First-principles data

crystal; symmetry; case; theory; remark; result; lab value
PbSi3C3Sn; P3m1; sheet, 1 layer; rev-vdW-DF2; -; energy of cleavage 0.5 J/m^2; -
Ca3Sc2C7 (calcium scandium carbide); I4/mmm, No. 139; -; r2SCAN; -; "theoretical density 2.86 g/cm³; cohesive energy E_c 5.84 eV/atom"; -
alpha-MnSe; -; -; HSE06; -; calculated smallest direct gap 3.06 eV; MnSe (F-43m): band gap = 3.4 eV (film)
FeCoAs2 (iron cobalt arsenide); Pmn2_1, No. 31; -; r2SCAN; the magnetic order is undecided; "highest magnetic moment on any atom 1.56 Bohr magnetons; saturation magnetisation μ_0M_s 0.21 T; Fermi-level spin polarization magnitude 81 %; E(lowest non-FM order) − E(FM) 2 meV per magnetic atom"; -
RaBaNi2O6; P63/mmc; -; r2SCAN+U; -; formation energy from the elements -1.7 eV/atom; -
PtInAl; R-3m; wavelength: 633, thickness: 10; PBEsol; -; "b* component in CIE L*a*b* color space 30; chroma √(a*² + b*²) 32; solar absorptivity of a planar surface 25 %; light transmittance τ_v of a layer of thickness 10 nm under daylight illumination 56 %; energy width of the hyperbolic regime 0.00 eV; difference in reflectivity between polarization directions at a wavelength of 633 nm 2 points"; -
Ce-Ir-In compound Ce2IrIn8; P4/mmm, No. 123; -; PBE; -; mean atomic volume 25 Å3/atom; volume = 24.19 Å³/atom (298 K, diffraction)
rock-salt LiCl; Fm-3m, No. 225; -; PBE; -; electron effective mass 0.47 m_0; -
TaN; I41md; -; PBEsol; -; electron effective mass 0.44 m_0; -
TiIrO4 (titanium iridium oxide); P-42_1m, No. 113; -; PBEsol; -; electronic density of states near the Fermi level (within about 0.4 eV) 0.370 states/eV per atom; -
CaW2O7; R-3m; -; HSE06; -; magnetic moment per atom 0.0 Bohr magnetons per atom; -
Re-Fe compound Re3Fe; P6_3/mmc, No. 194; -; r2SCAN; -; formation energy from the elements 0.1 eV/atom; -
Pt-Al compound Pt2Al3; P-3m1, No. 164; -; PBEsol; -; "C33 312.5 GPa; C44 84.83 GPa; Poisson's ratio (Hill) 0.288; longitudinal wave velocity of the polycrystalline aggregate 5.293 km/s; polycrystalline transverse sound velocity 2.886 km/s; Θ_D (elastic) 381.4 K"; -
Mn6As2Se3; R3m, No. 160; -; r2SCAN+rVV10; -; "theoretical density 5.69 g/cm³; energy relative to competing phases 32 meV atom⁻¹; cohesive energy E_c 3.84 eV/atom"; -
zinc-blende GaP; -; -; PET-OMat-S (machine-learned potential); -; "longitudinal wave velocity of the polycrystalline aggregate 5.942 km/s; polycrystalline transverse sound velocity 3.523 km/s; Θ_D (elastic) 422.0 K"; longitudinal speed of sound = 6.32 km/s (298 K), transverse speed of sound = 3.75 km/s, Debye temperature = 445 K (cubic, 300 K)
Tl2TiWO6 (thallium titanium tungsten oxide); R3m, No. 160; -; HSE06; -; magnetic moment per atom 0.0 Bohr magnetons per atom; -
body-centered cubic Ag; -; -; SCC-DFTB (tight binding); -; "electronic density of states near the Fermi level (within about 0.2 eV) 0.350 states/eV per atom; mean Fermi speed 11.50 10⁵ m/s; energy relative to fcc 13.22 meV atom⁻¹"; -
CsMgPo3; Cmcm, No. 63; -; r2SCAN+rVV10; -; mean atomic volume 40 Å3/atom; -
Ti2CAs; R-3m, No. 166; -; PBEsol; -; mean atomic volume 13 Å3/atom; -
V-Co-Ni-Pt compound V3Co3Ni2Pt4; I-4m2, No. 119; -; r2SCAN; -; magnetic moment per atom 0.4 Bohr magnetons per atom; -
ZrNCl; R-3m, No. 166; temperature: 300; r2SCAN+rVV10; -; "largest principal value of the lattice thermal conductivity tensor at room temperature from r²SCAN with van der Waals interactions 20.1 W/(m K); lattice thermal conductivity along the least conductive direction at room temperature (BTE, r2SCAN) 1.85 W/(m K); lattice thermal conductivity anisotropy κ_max/κ_min at room temperature (dispersion-corrected r2SCAN) 10.8; direction-averaged phonon thermal conductivity of the isotopically pure crystal at room temperature from the Boltzmann transport equation with r2SCAN 14.84 W/(m K); mean fractional phonon linewidth ⟨Γ/ω⟩ at room temperature from vdW-corrected r²SCAN 0.9 %; fraction of the phonon thermal conductivity carried by interband tunneling at room temperature (r2SCAN BTE) 1 %"; -
La2O(IO3)(IO4); Pca2_1, No. 29; -; r2SCAN+D4; -; "lowest optical phonon frequency ω_opt(Γ) 36 cm⁻¹; highest phonon frequency at Γ with the non-analytical term correction 800 cm⁻¹; lowest principal value of static ε_r 14.87"; -
Nb-Ga compound NbGa3; I4/mmm, No. 139; -; PBE+rVV10L; -; mean atomic volume 16 Å3/atom; volume = 15.69 Å³/atom (diffraction)
ε-CoSi; -; nonmagnetic calculation; r2SCAN; -; "theoretical density 6.86 g/cm³; cohesive energy E_c 5.18 eV/atom; D(E_F) 0.14 per eV per atom"; CoSi (FeSi type, P213): density = 6.592 g/cm³ (X-ray)